DFT results

With r2SCAN+U, we obtain for LiAl₂Cr₃O₈ (R3m) a site magnetic moment (max.) of 2.38 μB, a magnetization of 0.00 T and an energy change from FM to the most stable non-FM ordering of -40 meV per magnetic atom.

With a learned potential, on a structure that the potential relaxed and DFT didn't, we obtain for KLuBeS₃ (Cmcm) a volume of the MLFF-optimized structure without DFT optimization of 22.11 Å³/atom, a MLFF formation energy E_form of the MLFF-optimised structure without DFT re-optimisation of -1.828 eV atom⁻¹ and a ML-potential decomposition energy (negative if stable, structure relaxed by the potential and not by DFT) of 58 meV per atom.

Calculations on Ga₃As₂Sb (I-4m2) with DFT (PBEsol) yield a cell length a of 4.120 angstrom, a lattice parameter c of 17.40 angstrom, a calculated density of 5.406 g/cm³ and an average nearest-neighbor distance of 2.500 angstrom.

Calculations on Y2Co3Al (P4332) with DFT (r2SCAN) (remark: the magnetic order is undecided) yield a site magnetic moment (max.) of 1.56 μB, a magnetization of 0.40 T, an abs((N_↑ − N_↓)/(N_↑ + N_↓)) at E_F of 18 % and an energy change from FM to the most stable non-FM ordering of 3 meV per magnetic atom.

Experimentally, Nb (Im-3m) has a C44 of 28.7 GPa (single crystal, 300 K), a Poisson's ratio of 0.397 (bcc), a longitudinal speed of sound of 5.03 km/s (ultrasonic), a transverse speed of sound of 2100 m/s (bcc) and a Debye temperature of 276 K (bcc). Calculations on Nb (Im-3m) with DFT-LDA yield an elastic constant C44 of 7.05 GPa, a polycrystalline Poisson's ratio ν (Hill average) of 0.452, a polycrystalline P-wave velocity of 4.883 km/s, a v_t (polycrystal) of 1.444 km/s and an elastic Debye temperature θ_D of 190.3 K.

Calculations on ordered Ge₀.₅Si₀.₅O₂ (I-4) with DFT (PBEsol) yield a frequency of the lowest Γ-point optical mode (negative values denote imaginary frequencies) of 146.1 1/cm, a lattice thermal conductivity at room temperature, averaged over x, y and z of 12.38 W/m-K, a lattice thermal conductivity perpendicular to the c axis at room temperature of 13.80 W/m-K, a lattice contribution to the c-axis thermal conductivity at room temperature of 9.540 W/m-K and an average lattice thermal conductivity of the isotopically pure crystal at room temperature of 12.50 W/m-K.

With DFT (r2SCAN), we obtain for Li₃Mn₂CAs₂ (C2/m) a volume of 16.6 Å³/atom.

Calculations on NiFeF₆ (P4/m) with r2SCAN+U yield a magnetization of 0.67 T and an abs((N_↑ − N_↓)/(N_↑ + N_↓)) at E_F of 100 %.

With DFT (PBEsol), we obtain for HfSiC₂ (R3m) (+1.2% (0001) biaxial strain) a volume of 13.2 Å³/atom.

With optB88-vdW, we obtain for rock-salt strontium monoselenide (+1.5% (001) biaxial strain) a total energy per atom referenced to zero strain of 4.693 meV per atom and a mean in-plane stress (negative in compression) of 1.555 GPa.

With DFT (PBEsol), we obtain for HfTa₂C₃ (I4/mmm) (remark: without LO-TO splitting) a highest phonon wavenumber at q = 0 (without LO–TO splitting) of 655 1/cm.

Calculations on AgCr₂Se₃Cl (Ima2) (element: Cl) with DFT (r2SCAN) yield an electric field gradient V_zz at the Cl site of -1.08 10²¹ V/m², an EFG asymmetry parameter η at Cl of 0.55, a ³⁵Cl nuclear quadrupole coupling constant of 2.14 MHz and a pure quadrupole resonance frequency of ³⁵Cl of 1.12 MHz.

Calculations on SrPdP (P-6m2) with DFT (PBEsol) yield a resistivity of a square wire of width 8 nm at room temperature of 23.7 micro-ohm cm.

With DFT (r2SCAN), we obtain for Ba3Ir4In4 (I-43m) a calculated density of 9.56 g/cm³, an E_coh of 4.44 eV atom⁻¹ and a density of states at the Fermi level of 0.90 per eV per atom.

In the lab, ScPd2Sn (Fm-3m) shows a = 6.509 Å (powder X-ray diffraction). With DFT (PBEsol), we obtain for Heusler ScPd₂Sn a cell length a of 6.496 angstrom, a calculated density of 9.123 g/cm³ and an average nearest-neighbor distance of 2.813 angstrom.

With r2SCAN+rVV10, we obtain for RbAuTe (Pmma) a static k value of 9.0.